DFT results

Within r2SCAN+rVV10, C12H11IN2S (space group Cc, #9) is found to have an electron mass (at 14° from [101]) of 3.8 m_e, an electron mass (at 4° from [10−1]) of 5.9 m_e and an electron mass (along b) of 25 m_e. V4O9 (space group Pnma, #62) (+0.5% uniaxial strain along [010]) was studied in r2SCAN, where its net magnetic moment equals 0.15 μB/atom. trigonal HfSe2(0001) on top of cubic InSb(110) was studied in r2SCAN+rVV10, where its work of separation equals 0.211 J/m², its shortest distance across equals 3.52 Å and its interface dipole equals 0.358 eV. antiperovskite La3InO (spin-orbit: if heavy) was studied in linear response in r2SCAN, where its electron-phonon coupling λ equals 0.32. WRuSiGe3 (space group Cm, #8) was studied in PBEsol, where its density of states within about 0.2 eV of the Fermi level equals 0.411 states/eV per atom, its shear modulus (Hill average) equals 105.1 GPa, its Young's modulus (Hill average) equals 264.9 GPa, its Drude plasma energy (mean over directions) equals 3.947 eV, its resistivity times mean free path, ρλ (mean over directions) equals 15.60 10⁻¹⁶ Ω m² and its Poisson's ratio (Hill average) equals 0.261. Sr3Ru4Ge4 (space group I-43m) was studied in r2SCAN, where its states at the Fermi level per eV per atom of its element (Sr 4d) equals 0.21, its states at the Fermi level per eV per atom of its element (Ru 4d) equals 0.58, its states at the Fermi level per eV per atom of its element (Ge 4s) equals 0.033 and its states at the Fermi level per eV per atom of its element (Ge 4p) equals 0.18. Hf2AlC MAX phase was studied in PET-MAD-S 1.6 (machine-learned potential), where its lowest optical phonon at the zone centre (negative if imaginary) equals 55.04 cm⁻¹. CuZn2GeSe4 (space group I-42m) was studied in r2SCAN, where its colour CIELAB (L*) equals 56, its colour CIELAB (a*) equals 4, its colour CIELAB (b*) equals -5 and its colour CIELAB (C*) equals 6. 27H-carborundum (-0.5% biaxial strain in the (0001) plane) was studied in r2SCAN, where its theoretical smallest direct gap equals 3.493 eV. When unstrained SiC (3C, F-43m) is measured, the smallest direct gap is 6.0 eV (298 K). Within r2SCAN+rVV10, In2GaTe4 (space group I-42m, #121) is found to have an absorption of a small sphere in water (400 to 700 nm) of 6.7 μm²/μm³ and an absorption of a small sphere in water (700 to 1350 nm) of 5.8 μm²/μm³. FePtSi2 (space group Pmc21, #26) was studied in r2SCAN, where its largest atomic moment equals 1.29 μB, its magnetisation equals 0.00 T, its size of the spin polarisation at Fermi level equals 0.00 % and its lead of parallel spins over the best other order equals -19.6 meV per magnetic atom. The (001) surface of BiV47N24 (space group Cm) was studied in r2SCAN, where its surface energy equals 2.56 J/m2. Ca2Cd3Se4Te (space group Cm, #8) (+2.25% uniaxial strain along [100], other dimensions held) was studied in r2SCAN, where its lowest optical phonon at the zone centre (negative if imaginary) equals 27.25 cm⁻¹. Within r2SCAN, Rh2CrGa (space group I4/mmm, #139) is found to have a resistivity times mean free path along worst axis of 41.8 ×10⁻¹⁶ Ω m². IrPtNi2Al4 (space group R-3m, #166) was studied in r2SCAN, where its elastic constant C33 equals 340.6 GPa, its elastic constant C44 equals 53.61 GPa, its Poisson's ratio (Hill average) equals 0.360, its longitudinal speed of sound in a polycrystal equals 5.338 km/s, its transverse speed of sound in a polycrystal equals 2.494 km/s and its elastic Debye temperature equals 355.7 K. Within r2SCAN, Ir3Ge7 (space group Im-3m, #229) is found to have a net magnetic moment of 0.00 μB/atom. YNbO2(TeO3)2 (space group Cmce, #64) was studied in r2SCAN shifted to the HSE06 gap, where its refractive index at 589 nm (along a) equals 2.26, its refractive index at 589 nm (along b) equals 2.12 and its refractive index at 589 nm (along c) equals 2.09. potassium dawsonite (KAl(CO3)(OH)2) was studied in r2SCAN, where its energy above hull equals 0.0 meV/atom, its cohesive energy equals 5.09 eV/atom and its density equals 2.51 g/cm³. Within r2SCAN+rVV10, VIrSe4 (space group C2/m, #12) is found to have a density of states within about 0.2 eV of the Fermi level of 0.709 states/eV per atom, a spin polarisation near the Fermi level of 24.93 % and a largest spin moment on one atom of 1.357 μB. Ir4SiP (space group P4/mmm, #123) was studied in PBEsol+SOC, where its plasma energy equals 7.5 eV, its root mean square Fermi speed equals 0.68 ×10⁶ m/s, its states of both spins at Fermi level equals 0.68 per eV per atom, its electron phonon coupling lambda equals 0.40, its transport electron phonon coupling equals 0.44 and its phonon energy below which half of the transport coupling lies equals 16 meV. Fe5B2Si (space group I4/mcm, #140) (+2.4% uniaxial strain along [100]) was studied in r2SCAN, where its net magnetic moment equals 1.42 μB/atom. As measured, unstrained Fe5B2Si (tetragonal Cr5B3 type, I4/mcm) has a saturation moment per atom of 1.133 μB (ceramic, 5 K, SQUID magnetometry). Within r2SCAN, Bi2ZnPdO6 (space group R3, #146) (remark: signs depend on the cell's orientation) is found to have an electrons' part of the Pockels coefficient (r13) of 0.11 pm/V, an electrons' part of the Pockels coefficient (r33) of 1.87 pm/V, an electrons' part of the Pockels coefficient (r51) of 0.12 pm/V, an electrons' part of the Pockels coefficient (r11) of -0.46 pm/V, an electrons' part of the Pockels coefficient (r41) of 0.00 pm/V and an electrons' part of the Pockels coefficient (r22) of -2.26 pm/V. CdScInO4 (space group Imma, #74) was studied in r2SCAN, where its mean distance from Sc to its 6 nearest neighbours equals 2.129 Å. Cd3Sn (space group I4/mmm, #139) was studied in r2SCAN+rVV10, where its theoretical band gap equals 0.00 eV.